Simulation summary

r²SCAN run on Au3Al [Pm-3m, No. 221] (remark: without LO-TO splitting) finished: highest phonon wavenumber at q = 0 (without LO–TO splitting) = 159 1/cm
rVV10 run on h-BN [P63/mmc], +1.5% shear strain between [1-100] and [0001] (remark: doubtful: the differences between the cells may be largely numerical noise or rounding; without LO-TO splitting) finished: highest phonon wavenumber at q = 0 (without LO–TO splitting) = 1325 1/cm; vs measured: unstrained BN (hexagonal, P63/mmc): highest zone-centre phonon = 1370 cm⁻¹ (Lorentz oscillator parameters from literature infrared data)
LDA run on Cu3AuPd2 [P4/mmm, No. 123] (remark: without LO-TO splitting) finished: highest phonon wavenumber at q = 0 (without LO–TO splitting) = 230 1/cm
r²SCAN run on Al3NaCs2F12 [R-3m, No. 166] (remark: without LO-TO splitting) finished: highest phonon wavenumber at q = 0 (without LO–TO splitting) = 688 1/cm
r²SCAN+rVV10 run on C4H7InO5 [Cmcm] (remark: has imaginary modes; without LO-TO splitting) finished: highest phonon wavenumber at q = 0 (without LO–TO splitting) = 3843 1/cm
SevenNet-l3i5 (machine-learned potential) run on In3Ga2As5 [R3m], -1.5% biaxial strain in the (0001) plane (remark: without LO-TO splitting) finished: highest phonon wavenumber at q = 0 (without LO–TO splitting) = 226 1/cm; vs measured: unstrained In0.6Ga0.4As (alloy, F-43m): highest zone-centre phonon = 255 cm⁻¹ (far-infrared reflectivity)
PET-OMAD-S (machine-learned potential) run on W2Nb2CN3 [Pmm2, No. 25] (remark: without LO-TO splitting) finished: highest phonon wavenumber at q = 0 (without LO–TO splitting) = 639 1/cm
r²SCAN+rVV10 run on LuRbS2 [R-3m, No. 166] (remark: without LO-TO splitting) finished: highest phonon wavenumber at q = 0 (without LO–TO splitting) = 290 1/cm
PET-OMat-S (machine-learned potential) run on Hf4N [Pm-3m, No. 221], under uniaxial strain of -1.5% in the [001] direction (remark: without LO-TO splitting) finished: highest phonon wavenumber at q = 0 (without LO–TO splitting) = 512 1/cm
r²SCAN+U run on PtFeSr2O6 [P21/c, No. 14] (remark: without LO-TO splitting) finished: highest phonon wavenumber at q = 0 (without LO–TO splitting) = 727 1/cm
r²SCAN run on PtSm2BaO5 [P4/mbm, No. 127] (remark: without LO-TO splitting) finished: highest phonon wavenumber at q = 0 (without LO–TO splitting) = 728 1/cm
HSE06 run on dicobalt silicide (Co2Si) [Fm-3m, No. 225] (remark: doubtful: the result may have an error that comes from the set-up or the analysis; without LO-TO splitting) finished: highest phonon wavenumber at q = 0 (without LO–TO splitting) = 650 1/cm
r²SCAN run on MoLa2O6 [I-42m, No. 121] (remark: without LO-TO splitting) finished: highest phonon wavenumber at q = 0 (without LO–TO splitting) = 954 1/cm
PBEsol+SOC run on K2H2Se [C2/c, No. 15] (remark: without LO-TO splitting) finished: highest phonon wavenumber at q = 0 (without LO–TO splitting) = 3980 1/cm
r²SCAN run on Hf2Zn2BaO7 [I4/mmm, No. 139] (remark: has imaginary modes; without LO-TO splitting) finished: highest phonon wavenumber at q = 0 (without LO–TO splitting) = 719 1/cm
r²SCAN+U run on Mg2VF6 [P42/mnm] (remark: without LO-TO splitting) finished: highest phonon wavenumber at q = 0 (without LO–TO splitting) = 571 1/cm